SrPdGa2 intermetallic [R-3m] was studied in DFT (r2SCAN), where its ΔE_hull equals 83 meV per atom, its atomisation energy per atom equals 3.52 eV/atom, its density of states at the Fermi level equals 0.54 per eV per atom, its unenhanced Sommerfeld coefficient γ equals 5.12 mJ/(mol K²) and its density equals 6.13 g/cm3.

IrCu5Ga2 [Pbam] was studied in DFT (r2SCAN), where its ΔE_hull equals 43 meV per atom, its atomisation energy per atom equals 4.18 eV/atom, its density of states at the Fermi level equals 0.31 per eV per atom, its unenhanced Sommerfeld coefficient γ equals 5.92 mJ/(mol K²), its density equals 10.76 g/cm3 and its E_form (SOC) equals -0.145 eV/atom.

Within DFT (r2SCAN), Y3RhPt2GaSn2 [Amm2] is found to have a ΔE_hull of 10 meV per atom, an atomisation energy per atom of 5.40 eV/atom, a density of states at the Fermi level of 0.46 per eV per atom, an unenhanced Sommerfeld coefficient γ of 9.72 mJ/(mol K²), a density of 9.51 g/cm3 and an E_form (SOC) of -1.113 eV/atom.

Within DFT (r2SCAN), Cs2RuO4 [Pnma] is found to have a molar heat capacity at constant volume at 50 K of 73.5 J/(mol K), a molar heat capacity at constant volume at 100 K of 107.8 J/(mol K), a molar heat capacity at constant volume at 200 K of 133.7 J/(mol K), a molar heat capacity at constant volume at 298 K of 147.0 J/(mol K), a molar heat capacity at constant volume at 600 K of 164.5 J/(mol K) and a molar heat capacity at constant volume at 1000 K of 170.8 J/(mol K).

V2Mn3CoSi2 (vanadium manganese cobalt silicide) [R3m] was studied in DFT (r2SCAN), where its ΔE_hull equals 14 meV per atom, its atomisation energy per atom equals 4.57 eV/atom, its density of states at the Fermi level equals 0.06 per eV per atom, its unenhanced Sommerfeld coefficient γ equals 1.12 mJ/(mol K²) and its density equals 7.23 g/cm3.

Within DFT (r2SCAN), MgIr2Ga intermetallic [Fm-3m] is found to have a ΔE_hull of 0.0 meV per atom, an atomisation energy per atom of 5.21 eV/atom, a density of states at the Fermi level of 0.23 per eV per atom, an unenhanced Sommerfeld coefficient γ of 2.20 mJ/(mol K²), a density of 14.14 g/cm3 and an E_form (SOC) of -0.480 eV/atom.

ordered AuGa0.5Al0.5 [P21/c] was studied in DFT (r2SCAN), where its ΔE_hull equals 60 meV per atom, its atomisation energy per atom equals 3.57 eV/atom, its density of states at the Fermi level equals 0.32 per eV per atom, its unenhanced Sommerfeld coefficient γ equals 1.48 mJ/(mol K²), its density equals 10.86 g/cm3 and its E_form (SOC) equals -0.276 eV/atom.

InPO4 [I41/amd] was studied in DFT (r2SCAN), where its direction-averaged CLTE at room temperature equals 5.818 ppm/K, its linear thermal expansion coefficient perpendicular to the c axis at room temperature equals 7.179 ppm/K, its linear expansion coefficient α_∥c at room temperature equals 3.098 ppm/K, its mode-averaged Grüneisen parameter at room temperature equals 1.058, its constant-pressure heat capacity at room temperature equals 100.44 J/(mol K) and its entropy at 298.15 K equals 97.02 J/(mol K).

Within r²SCAN+rVV10, K2NaGaP2 (potassium sodium gallium phosphide) [Ibam] is found to have a molar heat capacity at constant volume at 50 K of 43.8 J/(mol K), a molar heat capacity at constant volume at 100 K of 94.2 J/(mol K), a molar heat capacity at constant volume at 200 K of 130.2 J/(mol K), a molar heat capacity at constant volume at 298 K of 140.4 J/(mol K), a molar heat capacity at constant volume at 600 K of 147.0 J/(mol K) and a molar heat capacity at constant volume at 1000 K of 148.8 J/(mol K).

Within PBEsol+DMFT, the (010) surface of La2RuFeSi4 [Amm2] (6.3 Å film) is found to have a linear specific heat coefficient γ of 24.784 mJ/(mol K²).

Within PBEsol+DMFT, ScTiCu4Al2 intermetallic [P4/mmm] is found to have a linear specific heat coefficient γ of 5.448 mJ/(mol K²).

Ta4Ga2CN [P-3m1] was studied in DFT (r2SCAN), where its ΔE_hull equals 89 meV per atom, its atomisation energy per atom equals 6.86 eV/atom, its density of states at the Fermi level equals 0.28 per eV per atom, its unenhanced Sommerfeld coefficient γ equals 5.28 mJ/(mol K²), its density equals 13.29 g/cm3 and its E_form (SOC) equals -0.622 eV/atom.

Within DFT (r2SCAN), Tm(SO4)(OH) [P21/c] is found to have a molar heat capacity at constant volume at 50 K of 20.8 J/(mol K), a molar heat capacity at constant volume at 100 K of 52.0 J/(mol K), a molar heat capacity at constant volume at 200 K of 95.2 J/(mol K), a molar heat capacity at constant volume at 298 K of 123.2 J/(mol K), a molar heat capacity at constant volume at 600 K of 164.0 J/(mol K) and a molar heat capacity at constant volume at 1000 K of 180.8 J/(mol K).

Within DFT (r2SCAN), La2PdAl7 intermetallic [I41md] is found to have a ΔE_hull of 0.0 meV per atom, an atomisation energy per atom of 4.32 eV/atom, a density of states at the Fermi level of 0.22 per eV per atom, an unenhanced Sommerfeld coefficient γ of 5.1 mJ/(mol K²) and a density of 4.59 g/cm3.

Within DFT (r2SCAN), SrAuIn4 intermetallic [Cmcm] is found to have a ΔE_hull of 12 meV per atom, an atomisation energy per atom of 2.94 eV/atom, a density of states at the Fermi level of 0.27 per eV per atom, an unenhanced Sommerfeld coefficient γ of 3.84 mJ/(mol K²), a density of 8.03 g/cm3 and an E_form (SOC) of -0.479 eV/atom.

tetragonal Sr3Ru2O7 was studied in DFT (r2SCAN), where its ΔE_hull equals 6 meV per atom, its atomisation energy per atom equals 5.38 eV/atom, its density of states at the Fermi level equals 0.18 per eV per atom, its unenhanced Sommerfeld coefficient γ equals 4.9 mJ/(mol K²) and its density equals 6.08 g/cm3. In the lab, Sr3Ru2O7 (Ccce) shows a Sommerfeld coefficient of 220 mJ/(mol K²) (specific heat).

Ti6PtTe2 (titanium platinum telluride) [P-62m] was studied in DFT (r2SCAN), where its ΔE_hull equals 89 meV per atom, its atomisation energy per atom equals 4.87 eV/atom, its density of states at the Fermi level equals 0.61 per eV per atom, its unenhanced Sommerfeld coefficient γ equals 12.87 mJ/(mol K²), its density equals 7.53 g/cm3 and its E_form (SOC) equals -0.611 eV/atom.

Ag8Au2Zn3 intermetallic [P-1] was studied in DFT (r2SCAN), where its ΔE_hull equals 95 meV per atom, its atomisation energy per atom equals 2.62 eV/atom, its density of states at the Fermi level equals 0.28 per eV per atom, its unenhanced Sommerfeld coefficient γ equals 8.5 mJ/(mol K²), its density equals 10.65 g/cm3 and its E_form (SOC) equals 0.007 eV/atom.

Within DFT (r2SCAN), Y2Ga2GeSi [Amm2] is found to have a ΔE_hull of 98 meV per atom, an atomisation energy per atom of 4.38 eV/atom, a density of states at the Fermi level of 0.29 per eV per atom, an unenhanced Sommerfeld coefficient γ of 4.08 mJ/(mol K²) and a density of 5.77 g/cm3.

NiSe2 [Pnma] (double counting: fixed, bands: r2scan, kelvin: 600) was studied in r²SCAN+DMFT at 600 K with a fixed double counting, paramagnetic, where its charge gap of the paramagnetic DMFT solution equals 0.0 eV, its DMFT mass enhancement 1/Z equals 1.33, its DMFT electronic specific heat coefficient per formula unit equals 4.9 mJ/(mol K²), its maximum persistent local magnetic moment along one axis in the paramagnetic state (DMFT) equals 0.22 μ_B and its largest instantaneous local magnetic moment along one axis from DMFT equals 1.10 μ_B. When NiSe2 (Pa-3) is measured, the Sommerfeld coefficient is 8.49 mJ/(mol K²) (by heat capacity).

Pr14C14Cl9 [Pc] was studied in DFT (r2SCAN), where its ΔE_hull equals 0.0 meV per atom, its density of states at the Fermi level equals 0.28 per eV per atom, its unenhanced Sommerfeld coefficient γ equals 24.4 mJ/(mol K²) and its density equals 5.33 g/cm3.

Within DFT (r2SCAN), Co6Sn5B2 (cobalt tin boride) [P-62m] is found to have a ΔE_hull of 89 meV per atom, an atomisation energy per atom of 4.39 eV/atom, a density of states at the Fermi level of 0.31 per eV per atom, an unenhanced Sommerfeld coefficient γ of 9.4 mJ/(mol K²), a density of 8.92 g/cm3 and an E_form (SOC) of 0.002 eV/atom.

Within DFT (r2SCAN), Ag3Zn4F12 [Im-3] is found to have a ΔE_hull of 21 meV per atom, an atomisation energy per atom of 3.39 eV/atom, a density of states at the Fermi level of 0.77 per eV per atom, an unenhanced Sommerfeld coefficient γ of 34.4 mJ/(mol K²) and a density of 5.52 g/cm3.

schreibersite (Fe2NiP) was studied in DFT (r2SCAN), where its ΔE_hull equals 19 meV per atom, its atomisation energy per atom equals 4.66 eV/atom, its density of states at the Fermi level equals 0.57 per eV per atom, its unenhanced Sommerfeld coefficient γ equals 5.36 mJ/(mol K²) and its density equals 7.52 g/cm3.